Simulation summary

With r2SCAN, we obtain for cubic Laves phase NbCr2 an upper limit of the phonon spectrum of 408 cm-1, a mean phonon frequency of 214 cm-1, a Debye temperature from the mean lattice vibrational frequency of 410 K, a maximum phonon gap of 0 cm-1, a zero-point energy (ZPE) of 39.7 meV/atom and a specific heat capacity at constant volume cV (T = 298 K) of 0.346 kJ/(kg K). As measured, NbCr2 (Fd-3m) has a Debye temperature of 453.9 K (from elastic constants, from measured elastic moduli). Calculations on SrSb (P-62m) with r2SCAN+rVV10 (remark: may be too low, without LO-TO splitting) yield an upper limit of the phonon spectrum of 171 cm-1. Calculations on Ca2Sb2O7 (Imma, orthorhombic) with r2SCAN yield an upper limit of the phonon spectrum of 856 cm-1, a mean phonon frequency of 366 cm-1, a Debye temperature from the mean lattice vibrational frequency of 702 K, a maximum phonon gap of 16 cm-1, a zero-point energy (ZPE) of 68.1 meV/atom and a specific heat capacity at constant volume cV (T = 298 K) of 0.477 kJ/(kg K). With r2SCAN+U, we obtain for MgV2O4 (I41/a) an upper limit of the phonon spectrum of 699 cm-1, an ωLO,max at Γ of 699 cm-1, a mean phonon frequency of 398 cm-1, a Debye temperature from the mean lattice vibrational frequency of 764 K, a maximum phonon gap of 36 cm-1 and a zero-point energy (ZPE) of 74.1 meV/atom. Calculations on Zr3GeO8 (I-42m, tetragonal) with r2SCAN yield an upper limit of the phonon spectrum of 799 cm-1, an ωLO,max at Γ of 798 cm-1, a mean phonon frequency of 392 cm-1, a Debye temperature from the mean lattice vibrational frequency of 752 K, a maximum phonon gap of 7 cm-1 and a zero-point energy (ZPE) of 72.9 meV/atom. With r2SCAN, we obtain for Na2CrO4 (Cmcm, orthorhombic) an upper limit of the phonon spectrum of 1012 cm-1, an ωLO,max at Γ of 1012 cm-1, a mean phonon frequency of 358 cm-1, a Debye temperature from the mean lattice vibrational frequency of 688 K, a maximum phonon gap of 450 cm-1 and a zero-point energy (ZPE) of 66.7 meV/atom. Calculations on clinocervantite (SbO2) with r2SCAN yield an upper limit of the phonon spectrum of 809 cm-1, a mean phonon frequency of 365 cm-1, a Debye temperature from the mean lattice vibrational frequency of 700 K, a maximum phonon gap of 33 cm-1, a zero-point energy (ZPE) of 67.8 meV/atom and a specific heat capacity at constant volume cV (T = 298 K) of 0.369 kJ/(kg K). Calculations on LiTa3O8 (C2/c, monoclinic) with r2SCAN yield an upper limit of the phonon spectrum of 915 cm-1, a mean phonon frequency of 377 cm-1, a Debye temperature from the mean lattice vibrational frequency of 723 K, a maximum phonon gap of 87 cm-1, a zero-point energy (ZPE) of 70.1 meV/atom and a specific heat capacity at constant volume cV (T = 298 K) of 0.330 kJ/(kg K).